YCu₂In (space group Pmma)
functional: DFT-r2SCAN
CIELAB lightness: 78
CIELAB a*: 3
b*: 1
C* value in CIELAB color space: 3

Ni₆AuZnN₂ (space group Fm-3m)
functional: DFT-r2SCAN
CIELAB lightness: 66
CIELAB a*: -2
b*: -1
C* value in CIELAB color space: 3

SrHfAs₂ (space group R-3m)
functional: DFT-r2SCAN
mean ε2 over 800–2500 nm (interband only, no Drude term): 8.2

BiTiNbO6 (space group Pna21)
functional: r2SCAN+U
bulk modulus B: 135 GPa

Ti₆CO₂N₃ (space group C2/m)
functional: DFT-r2SCAN
interband ε_2 at 3 eV: 3.7
interband ε_2 at 5 eV: 6.3

IrSbS₄ (space group C2/m)
functional: r2SCAN+rVV10
per-atom electron population of the occupied Ir(5d) states: 7.5
centre of gravity of the occupied Ir 5d states with respect to the top of the valence band: -2.75 eV
per-atom electron population of the occupied Sb(5s) states: 1.5
centre of gravity of the occupied Sb 5s states with respect to the top of the valence band: -9.98 eV
per-atom electron population of the occupied Sb(5p) states: 2.4
per-atom electron population of the occupied S(3p) states: 4.4

cubic cesium cadmium chloride
functional: B3PW91
calculated direct gap E_g,dir: 3.816 eV
measured: CsCdCl3 (P63/mmc): optical gap 4.75 eV (optical absorption)

CdZnSe₂ (space group Cm), p-type carriers
functional: HSE06+SOC
(PF/τ)_max (300 K, abs(S) ≥ 100 μV/K): 6.6 ×10¹⁰ W/(m K² s)
(PF/τ)_max (600 K, abs(S) ≥ 100 μV/K): 22 ×10¹⁰ W/(m K² s)

CaO₂ (calcium peroxide) (space group C2/c), substitutional fluorine on the oxygen site
functional: DFT-HSE06
(+/0) charge transition level above the VBM: 1.39 eV
(+/0) charge transition level below the CBM: 3.91 eV
(0/-) charge transition level above the VBM: 1.94 eV
(0/-) charge transition level below the CBM: 3.36 eV

AgIn(SeO4)2 (space group C2/m)
functional: DFT-r2SCAN
calculated density: 4.82 g/cm³
decomposition energy (negative if stable): 1 meV/atom
E_coh per atom: 3.64 eV/atom

Ag₂GaBSe₃S (space group P1)
functional: DFT-PBEsol
remark: doubtful
average electronic part of the relative permittivity: 9.192
mean long-wavelength refractive index: 3.032

Ag₂MoCl₆ (space group R-3), (0001)-oriented surface
functional: r2SCAN+rVV10
γ_surf: 0.19 J/m^2

Co₆CuAu (space group P2/m)
functional: DFT-r2SCAN
calculated density: 10.71 g/cm³
average nearest-neighbor distance ⟨d_NN⟩: 2.464 Å
lattice parameter along the a axis: 4.389 Å
unit-cell parameter b: 2.616 Å
c lattice constant: 8.504 Å
lattice angle β of the conventional cell: 102.7 degrees

P-1 Ca2V2O7(100) on I41/a HfGeO4(001)
functional: r2SCAN+rVV10 with HSE06 band edges
valence-band offset (Ca₂V₂O₇ minus HfGeO₄): 0.000223 eV
conduction-band offset (Ca₂V₂O₇ minus HfGeO₄): -1.73 eV

Mn₂Pd₃CuIn₂ (space group R3m)
functional: DFT-r2SCAN
E_form: -0.43 eV/atom

BeCN₂ (space group Cm)
functional: r2SCAN+rVV10
calculated E_g (1L): 2.81 eV
calculated minimum direct band gap of the monolayer: 3.38 eV

Cd₂OS (space group I-42d)
functional: DFT-r2SCAN
r2SCAN phonon thermal conductivity in the a direction at 300 K from Boltzmann transport theory: 5.33 W/m·K
BTE-calculated b-direction phonon thermal conductivity κ_ph at 300 K in r2SCAN: 5.33 W/m·K
r2SCAN BTE lattice thermal conductivity along c at 300 K: 4.87 W/m·K
cutoff MFP giving half of the total lattice thermal conductivity at 300 K by the BTE with the r2SCAN meta-GGA: 39.6 nm
average lattice thermal conductivity κ_L at 300 K without isotope scattering (Boltzmann transport equation, r2SCAN): 5.29 W/m·K
four-phonon contribution to the total scattering rate of heat-carrying phonons at 300 K (BTE, r2SCAN): 20.1 %

RbFeF₄ (rubidium tetrafluoroferrate(III)) (space group Pmmn)
functional: r2SCAN+U
magnetic moment per atom: 0.00 μB per atom

TlAgPu₂Br₈ (space group P2/m)
functional: r2SCAN+rVV10
atomic volume: 34.4 Å^3/atom

V2Cr2Al (space group R-3m)
functional: DFT-r2SCAN
intraband plasma frequency: 2.46 eV
Fermi velocity v_F (rms): 1.76 ×10⁵ m/s
ρλ: 15.6 ×10⁻¹⁶ Ω m²
minimum plasma energy ħω_p: 1.97 eV
largest intraband plasma frequency: 2.67 eV
figure of merit ρλ along the optimal transport axis: 13.1 ×10⁻¹⁶ Ω m²

ZrO₂(100) [P4₂/nmc]/SnWO₄(010) [Pnna] heterojunction
functional: r2SCAN+rVV10 with HSE06 band edges
valence-band offset (ZrO₂ minus SnWO₄): -2.16 eV
conduction-band offset (ZrO₂ minus SnWO₄): 1.76 eV

Ni₂Pd₉Cu (space group P4/mmm)
functional: DFT-r2SCAN
minimum nickel–palladium bond distance d_min: 2.70 Å
shortest Pd–Pd distance: 2.71 Å
minimum palladium–copper bond distance d_min: 2.72 Å

Cu2HgSiS2TeSe (space group P1), -3% biaxial strain in the (001) plane
functional: DFT-HSE06
calculated direct gap E_g,dir: 1.444 eV
harmonic average of the effective mass of holes over crystal directions: 0.611 mₑ
E(ε) − E(0): 9.661 meV/atom
mean in-plane stress (negative in compression): -2.342 GPa

C₂₂H₂₈Cd₂Cl₂N₄O₆ (space group P-1)
functional: r2SCAN+rVV10
average volume of nitrogen atoms by Bader partitioning: 14.2 Å³
average volume of hydrogen atoms by Bader partitioning: 6.2 Å³
average volume of cadmium atoms by Bader partitioning: 15.8 Å³
average volume of carbon atoms by Bader partitioning: 9.5 Å³
average volume of oxygen atoms by Bader partitioning: 16.2 Å³
average volume of chlorine atoms by Bader partitioning: 32.7 Å³